Calculated properties

WTiS<sub>4</sub> in P-6m2, hexagonal was studied in PBEsol+DMFT, where its Sommerfeld constant equals 3.228 mJ/(mol K²). NbMo<sub>2</sub>CrO<sub>6</sub> in R3, rhombohedral (in the unit cell of VMo<sub>2</sub>CrO<sub>6</sub>) was studied in PBEsol+DMFT, where its Sommerfeld constant equals 12.86 mJ/(mol K²). Within PBEsol+DMFT, Rh<sub>2</sub>CdHg<sub>3</sub> in Cmmm, orthorhombic ([010] axis strained uniaxially by -3%) is found to have a Sommerfeld constant of 5.430 mJ/(mol K²). face-centered cubic elemental rhodium (Rh) was studied in PBEsol+DMFT, where its Sommerfeld constant equals 3.656 mJ/(mol K²). In the lab, it shows a Sommerfeld coefficient of 4.9 mJ/(mol K²) (from 1.2 to 2.0 K data). VCu<sub>2</sub> in Immm, orthorhombic was studied in PBEsol+DMFT, where its Sommerfeld constant equals 9.069 mJ/(mol K²). V<sub>2</sub>CO in I4<sub>1</sub>/amd, tetragonal was studied in PBEsol+DMFT, where its Sommerfeld constant equals 17.108 mJ/(mol K²). NdCoSb<sub>2</sub> in P4/nmm, tetragonal was studied in PBEsol+DMFT, where its Sommerfeld constant equals 17.752 mJ/(mol K²). Cr<sub>2</sub>FeAl in F-43m, cubic was studied in PBEsol+DMFT, where its Sommerfeld constant equals 17.804 mJ/(mol K²). Zr<sub>7</sub>TiC<sub>2</sub>N<sub>2</sub> in Imm2, orthorhombic was studied in PBEsol+DMFT, where its Sommerfeld constant equals 21.46 mJ/(mol K²). molybdenum(IV) chloride (MoCl4) in C2/m, monoclinic was studied in PBEsol+DMFT, where its Sommerfeld constant equals 13.940 mJ/(mol K²). Within PBEsol+DMFT, Ca<sub>2</sub>Co<sub>4</sub>Si<sub>2</sub>GeSb in Amm2, orthorhombic is found to have a Sommerfeld constant of 18.32 mJ/(mol K²). V<sub>3</sub>NbCo<sub>2</sub> in P4/mmm, tetragonal was studied in PBEsol+DMFT, where its Sommerfeld constant equals 43.716 mJ/(mol K²). Within PBEsol+DMFT, TaMoS<sub>4</sub> in Pc, monoclinic is found to have a Sommerfeld constant of 5.970 mJ/(mol K²). Within PBEsol+DMFT, VPt3 in P63/mmc is found to have a Sommerfeld constant of 22.980 mJ/(mol K²). Within PBEsol+DMFT, V<sub>3</sub>Se<sub>2</sub> in I4/mmm, tetragonal (in the unit cell of V<sub>3</sub>Te<sub>2</sub>) is found to have a Sommerfeld constant of 10.990 mJ/(mol K²). Within PBEsol+DMFT, SrMnCoP<sub>2</sub> in I-4m2, tetragonal is found to have a Sommerfeld constant of 7.350 mJ/(mol K²). W5MoAl2 in P-4m2 was studied in PBEsol+DMFT, where its Sommerfeld constant equals 8.352 mJ/(mol K²). Within PBEsol+DMFT, HfZrNbSb in I4/mmm is found to have a Sommerfeld constant of 6.184 mJ/(mol K²). Within PBEsol+DMFT, Ni2P in P-62m is found to have a Sommerfeld constant of 5.328 mJ/(mol K²). Within PBEsol+DMFT, the (110) surface of TiRhCoSn in F-43m (8.7 Å film) (remark: not the ground state) is found to have a Sommerfeld constant of 11.180 mJ/(mol K²). Within PBEsol+DMFT, LaNiAs2 in P4/nmm (-1% biaxial strain in the (001) plane) is found to have a Sommerfeld constant of 9.556 mJ/(mol K²). WPt2Ni in P4/mmm was studied in PBEsol+DMFT, where its Sommerfeld constant equals 18.548 mJ/(mol K²). Co4Ni in Immm was studied in PBEsol+DMFT, where its Sommerfeld constant equals 76.70 mJ/(mol K²). NiAg3In2 in P2/m was studied in PBEsol+DMFT, where its Sommerfeld constant equals 6.702 mJ/(mol K²). TaTiVWS<sub>8</sub> in P2/m, monoclinic was studied in PBEsol+DMFT, where its Sommerfeld constant equals 44.98 mJ/(mol K²). Within PBEsol+DMFT, Fe<sub>7</sub>SnAl<sub>4</sub> in P-3m1, trigonal (in the unit cell of Fe<sub>7</sub>GaAl<sub>4</sub>) is found to have a Sommerfeld constant of 130.7 mJ/(mol K²). Within PBEsol+DMFT, ScFe<sub>6</sub>Ge<sub>4</sub> in R-3m, rhombohedral (remark: not the ground state) is found to have a Sommerfeld constant of 276.6 mJ/(mol K²). Hf₂VMoGa₂ in P-4m2 was studied in PBEsol+DMFT, where its Sommerfeld constant equals 9.216 mJ/(mol K²). The (100) surface of Ti2NiZn5 in I4/mmm (3.8 Å film) was studied in PBEsol+DMFT, where its Sommerfeld constant equals 56.840 mJ/(mol K²). Within PBEsol+DMFT, HfV2InC in P4/mmm is found to have a Sommerfeld constant of 14.770 mJ/(mol K²). LaNiGa<sub>3</sub> in I4mm, tetragonal was studied in PBEsol+DMFT, where its Sommerfeld constant equals 5.680 mJ/(mol K²). Within PBEsol+DMFT, PdPb<sub>2</sub> in I4/mcm, tetragonal is found to have a Sommerfeld constant of 3.903 mJ/(mol K²). When it is measured, the Sommerfeld coefficient is 6.33 mJ/(mol K²) (by heat capacity, on a single crystal).